Computed values

A7 elemental antimony, (10-10) biaxial strain, ε∥ = +2%, ε⊥ = 0 by PBEsol (remark: doubtful) -> ρ(300 K) 31.3 uOhm cm [experiment: unstrained Sb (gray metallic, rhombohedral, R-3m): resistivity = 39 μΩ cm (273 K)]
MgAl2Si2 (P-3m1) by PBEsol -> ρ(300 K) 46.1 uOhm cm
β-elemental tin, (001) biaxial strain, ε∥ = +2%, ε⊥ = 0 by PBEsol -> ρ(300 K) 11.5 uOhm cm [experiment: unstrained Sn (I41/amd): resistivity = 11.5 μΩ cm (293 K, bulk)]
hexagonal hafnium diboride, ε_[0001] = -0.8%, uniaxial by r2SCAN -> ρ(300 K) 4.9 uOhm cm [experiment: unstrained HfB2 (P6/mmm): resistivity = 10 μΩ cm]
L12 scandium trialuminide (Pm-3m), external pressure of 2.5 GPa by PBEsol -> ρ(300 K) 5.7 uOhm cm
rhombohedral tin triphosphide (R-3m) by PBEsol -> ρ(300 K) 35.9 uOhm cm
KCu10Se2 (P4/mmm) by r2SCAN -> ρ(300 K) 18.5 uOhm cm
gamma-molybdenum monocarbide (P-6m2) by r2SCAN -> ρ(300 K) 8.5 uOhm cm [experiment: MoC (hexagonal): resistivity = 50 μΩ cm]
hexagonal LaPd2In (P6_3/mmc) by r2SCAN -> ρ(300 K) 20.1 uOhm cm
tetragonal NbRu2Al (P4/mmm) by PBEsol -> ρ(300 K) 12.3 uOhm cm
B2 MgAu, ε_[001] = -2.4%, uniaxial by r2SCAN -> ρ(300 K) 5.8 uOhm cm
hexagonal NbWAlC (P6_3mc) by r2SCAN -> ρ(300 K) 18.7 uOhm cm
B2 ZrRu, -3% equibiaxial strain in (001) by PBEsol -> ρ(300 K) 6.8 uOhm cm
AlB2-type zirconium boride, ε_[11-20] = +1.6%, uniaxial by r2SCAN -> ρ(300 K) 5.5 uOhm cm [experiment: unstrained ZrB2 (AlB2-type hexagonal, P6/mmm): resistivity = 10 μΩ cm (ceramic, 300 K, four-probe ac resistivity)]
hexagonal YNi2Zn3 (P6/mmm) by r2SCAN -> ρ(300 K) 13.1 uOhm cm
tetragonal iridium(IV) oxide (P4_2/mnm), -2.4% equibiaxial strain in (001) by PBEsol -> ρ(300 K) 7.2 uOhm cm [experiment: unstrained IrO2 (rutile, P42/mnm): resistivity = 35 μΩ cm (bulk)]
B2 RhAl (Pm-3m), at 6 GPa by PBEsol -> ρ(300 K) 3.9 uOhm cm
kotulskite (palladium monotelluride) (P6_3/mmc) by PBEsol -> ρ(300 K) 21.6 uOhm cm [experiment: resistivity = 61.7 μΩ cm (NiAs-type hexagonal, single crystal, 300 K, four-probe resistivity)]
hexagonal LuAuGe (P6_3mc), +3% equibiaxial strain in (0001) by PBEsol (remark: doubtful) -> ρ(300 K) 52.1 uOhm cm [experiment: unstrained LuAuGe (P63mc): resistivity = 90 μΩ cm (polycrystal, 300 K)]
trigonal Ta2NbCN2 (P3m1) by r2SCAN -> ρ(300 K) 21.8 uOhm cm
beta-lithium aluminide (Fd-3m), uniaxial strain ∥ [110]: +2%, transverse dimensions constant by PBEsol (remark: doubtful: the k-mesh, or the interpolation on it, may be too coarse) -> ρ(300 K) 33.7 uOhm cm [experiment: unstrained LiAl (Fd-3m): resistivity = 21 μΩ cm (295 K)]
trigonal ruthenium monoaluminide (P3m1) by PBEsol -> ρ(300 K) 32.8 uOhm cm [experiment: RuAl (Pm-3m): resistivity = 14.3 μΩ cm (polycrystal, 300 K, van der Pauw)]
alpha-titanium, -1.5% equibiaxial strain in (0001) by r2SCAN -> ρ(300 K) 42.6 uOhm cm [experiment: unstrained Ti (P63/mmc): resistivity = 42 μΩ cm (bulk)]
cubic Laves phase CaPt2 by PBEsol -> ρ(300 K) 26.4 uOhm cm
rhombohedral Ta2Mo3 (R-3m) by PBEsol -> ρ(300 K) 5.5 uOhm cm [experiment: Mo0.6Ta0.4 (alloy, Im-3m): resistivity = 21.2 μΩ cm (273 K, dc four-probe)]
Ni2ZrAl (Fm-3m) by r2SCAN -> ρ(300 K) 57.9 uOhm cm
Hf2AlC MAX phase (P6_3/mmc) by r2SCAN -> ρ(300 K) 15.7 uOhm cm
tetragonal Ta2Be (I4/mcm) by PBEsol -> ρ(300 K) 36.1 uOhm cm
rhombohedral Li3PtSi (R3m) by PBEsol -> ρ(300 K) 12.5 uOhm cm
blue gold (AuIn2), -2% equibiaxial strain in (001) by PBEsol -> ρ(300 K) 7.2 uOhm cm [experiment: unstrained AuIn2 (Fm-3m): resistivity = 6.3 μΩ cm (273 K)]
Ca2Pd2Al (Immm) by r2SCAN -> ρ(300 K) 13.0 uOhm cm
tetragonal ZrTiN2 (P4/mmm), (1+1) SL by PBEsol (remark: doubtful) -> ρ(300 K) 19.9 uOhm cm